Computed values

Experiment gives CdS (P63mc) a formation enthalpy of -0.78 eV/atom (298 K, thermochemical tables). When CdS (P63/mmc) is calculated with PET-OMAD-S (machine-learned potential), the E$_f$ is -0.5 eV atom⁻¹.

In experiments on Ni (Fm-3m), the mean surface energy is 1.81 J/m² (solid at melting point). We ran MACE-MPA-0 (machine-learned potential) on the fcc Ni (111) surface (13.8 Å slab) and found that its γ$_{surf}$ is 2.6 J m⁻².

When the (11-20) surface of CdHgSTe (R3m) (8.7 Å film) is calculated with GGA-PBEsol, the avg. NN distance r$_{NN}$ is 2.555 Å, the separation of the film's two opposite outermost atomic planes is 7.478 Å and the minimum nearest-neighbour distance is 2.464 Å.

When ScCuSn (F-43m, cubic) (nonmagnetic calculation) is calculated with GGA-PBE, the E$_f$ is -0.5 eV atom⁻¹.

In the lab, Cu (Fm-3m) shows a plasma energy of 9 eV (approximate, Drude plasma energy). We ran GGA-PBE on Cu (Fm-3m, cubic) and found that its density of states N(E) averaged over approximately E$_F$ ± 0.2 eV is 0.304 states/eV per atom, its Fermi velocity averaged over the Fermi surface is 10.91 10⁵ m/s, its intraband plasma frequency ω$_p$ (isotropic average) is 8.932 eV and its direction-averaged ρλ is 6.766 10⁻¹⁶ Ω m².

When Na2SiSe3 (C2) is calculated with r²SCAN, the E$_f$ is -1.0 eV atom⁻¹.

We ran rSCAN on Al$_4$PAs$_2$Sb (Pmm2, orthorhombic) and found that its hole effective mass (harmonic mean over directions) is 0.349 m0.

Experimentally, MnTe2 (Pa-3) has a density of 6.15 g/cm³ (from lattice constant). We ran r²SCAN on MnTe$_2$ (I4$_1$/amd, tetragonal) and found that its theoretical density is 6.08 g/cm3, its E$_{hull}$ (compound itself excluded from the hull) is 189 meV atom⁻¹, its energy of cohesion is 2.81 eV atom⁻¹ and its density of states at the Fermi level is 0.68 per eV per atom.

When Li2Ni12P7 (P-6) is measured, the volume is 12.07 Å³/atom (diffraction). When Li2Ni12P7 (P-6) is calculated with r²SCAN, the volume is 12 A^3/atom.

When Cs$_2$TlIO$_6$ (Fm-3m, cubic) is calculated with r2SCAN+rVV10, the theoretical density is 7.42 g/cm3, the energy of cohesion is 3.16 eV atom⁻¹ and the density of states at the Fermi level is 0.45 per eV per atom.

When NaIrPbH$_6$ (F-43m, cubic) is calculated with r²SCAN, the clamped-ion permittivity ε$_∞$ computed with the r2SCAN functional is 5.10.

Experimentally, Ca3P2 (phase not stated) has a formation enthalpy of -120 kcal/mol, or -1.04 eV/atom. When Ca$_3$P$_2$ (P-3m1, trigonal) is calculated with r²SCAN, the E$_f$ is -1.3 eV atom⁻¹.